Within DFT-r2SCAN, CsNb30C15O6 (P-31m) is found to have a crystallographic density Dx of 7.00 g/cm^3, an energy above the convex hull of competing phases of 15 meV/atom, a cohesive energy Ec of 7.24 eV/atom and a density of states at the Fermi energy of 0.31 per eV per atom.
Within DFT-r2SCAN, Al12CaSi4O27 (P-3, no. 147) (at 300 K) is found to have a median MFP of heat-carrying phonons of 37 nm, a median vg of heat-carrying phonons of 5.5 km/s and a thermal-conductivity-weighted median phonon lifetime of 7.0 ps.
C12H6O4·2H2O (P-1, no. 2) was studied in DFT-r2SCAN, where its r2SCAN band gap without spin-orbit coupling equals 2.80 eV.
the potassium silver palladium fluoride K2AgPdF6 (Fm-3m, no. 225) was studied in DFT-HSE06, where its calculated band gap in one spin channel equals 3.35 eV.
Within DFT-PBEsol, the indium gallium antimonide In3Ga2Sb5 (Cm, no. 8) is found to have a formation energy from the elements of -0.08 eV/atom.
C13H13BrN2O4 (P-1) was studied in r2SCAN+rVV10, where its DOS effective mass md* of the conduction band equals 13 m_0, its effective density of states in the conduction band at 300 K equals 1.2e+21 cm^-3, its energy separation between the two lowest conduction bands equals 0.16 eV, its hole effective mass equals 20 m_0, its hole DOS effective mass equals 13 m_0 and its NV (300 K) equals 1.2e+21 cm^-3.
Within r2SCAN with HSE06 band edges, Hf on the Ca site (HfCa) in calcium aluminum hafnium oxide Ca2Al2Hf2O9 (Pbcn, no. 60) is found to have a zero-phonon line energy E_ZPL for capture of a hole by the defect with charge +1 of 5.33 eV, a Franck–Condon shift for hole capture at charge +1 of 0.95 eV, a mean energy of the phonons coupled to hole capture by a centre of charge +1 of 70 meV, a Huang–Rhys factor (lower bound) for hole capture in the +1 charge state of 13.6 and an emission peak energy for radiative hole capture in charge state +1 of 4.38 eV.
Within DFT-r2SCAN, Ru2LaSiAs (I4mm, no. 107) is found to have an electric field gradient Vzz at La of -11.7 ×10²¹ V/m², a η of the EFG at La of 0.00, a La NQCC (absolute value) of 58.1 MHz, a highest zero-field quadrupole resonance frequency of the La nuclei of 12.5 MHz, an electric field gradient Vzz at Ru of -2.57 ×10²¹ V/m² and a η of the EFG at Ru of 0.44.
Within DFT-r2SCAN, the lanthanum yttrium scandium phosphide LaY2ScP4 (Cmmm, no. 65) is found to have an average volume per atom of 23.0 Å³/atom.
Within DFT-r2SCAN, SiO2(amorphous)/HfO2(largely crystalline) with a layer of 50% Ga–50% Sc mixed oxide (remark: a learned potential made the glass) is found to have a threshold-voltage change (ΔVTH) of -0.052 V, a thickness added by the inserted layer of 2.084 Å and a per-cation energy referenced to the corresponding crystalline oxide of 0.263 eV.
the uranium osmium carbide U2OsC2 (I4/mmm, no. 139) was studied in DFT-r2SCAN, where its Os–C nearest-neighbor distance equals 2.15 Å and its U–C nearest-neighbor distance equals 2.33 Å.
Within DFT-r2SCAN, CrCo7Ga16 (P4/mmm) is found to have a shear modulus of 63 GPa and a modulus of elasticity of 160 GPa.
Within DFT-r2SCAN, Ca2Ru2Si2B (C2/m) is found to have a shear modulus of 55.6 GPa, a modulus of elasticity of 139 GPa, a Poisson's ratio ν of 0.25, a crystallographic density Dx of 4.66 g/cm^3, a bulk modulus (K) of 88.8 GPa and a universal elastic anisotropy (AU) of 0.70.
ZrCrSi (P-62m) (no spin) was studied in DFT-r2SCAN, where its average volume per atom equals 15.4 Å³/atom.
Within DFT-r2SCAN, intermetallic HfPdPtCu (I-4m2, no. 119) is found to have a reflectance dip wavelength of 560 nm and a reflectivity at the dip wavelength of 49 %.
Within rVV10, PtSn2SSe5 (P3m1, no. 156) is found to have an average volume per atom of 24.5 Å³/atom.
Within r2SCAN shifted to the HSE06 gap, Mg2Ge2As3P (C2) is found to have a calculated E_onset − Eg of 0.20 eV, an E_onset (direct absorption, α = 10/μm) of 2.44 eV, a coefficient of direct absorption for 589 nm light of 2.4 per μm and a theoretical maximum power conversion efficiency of a 0.5 μm thick solar cell from direct absorption of 22.5 %.
Within r2SCAN+rVV10, TcCs2O3F3 (P3m1, no. 156) is found to have a formation energy from the elements of -2.39 eV/atom.
ScCoGe (P4/nmm) was studied in DFT-r2SCAN, where its reflectance dip wavelength equals 400 nm and its reflectivity at the dip wavelength equals 42 %.
Within DFT-r2SCAN, the iridium germanide Ir3Ge4 (C2/m, no. 12) is found to have a DOS at the Fermi level of 0.43 per eV per atom.
Within DFT-r2SCAN, a neutral C-site vacancy (v(C)) in V4CP2 (P-62m, no. 189) (C-rich) is found to have an E_f (unrelaxed) of 2.04 eV.
Pb5TeO8 (P2_1/c, no. 14) was studied in r2SCAN with spin–orbit coupling, where its valence-band spin-splitting energy equals 0.00 meV, its valence-band spin-splitting coefficient α equals 0.00 eV Å, its spin splitting ΔCB equals 0.00 meV and its conduction-band spin-splitting constant α equals 0.00 eV Å.
Within DFT-r2SCAN, Sr2CN2Cl2 (C2/m, no. 12) is found to have a vibrational free energy at 50 K of 67 meV/atom, a vibrational free energy at 100 K of 63 meV/atom, a vibrational free energy at 200 K of 48 meV/atom, a vibrational free energy at 298 K of 24 meV/atom, a vibrational free energy at 600 K of -89 meV/atom and a vibrational free energy at 1000 K of -292 meV/atom.
KSbP2S6 (P2_1, no. 4) was studied in DFT-HSE06, where its calculated smallest direct gap equals 3.17 eV, its calculated energy gap including spin-orbit interaction equals 3.09 eV and its calculated minimum direct band gap with spin-orbit coupling equals 3.13 eV. As measured, KSbP2S6 (P21) has a band gap of 2.9 eV (powder, 295 K, UV-vis diffuse reflectance) and an optical gap of 2.9 eV (give or take 0.1, at room temperature, by diffuse reflectance, on a powder).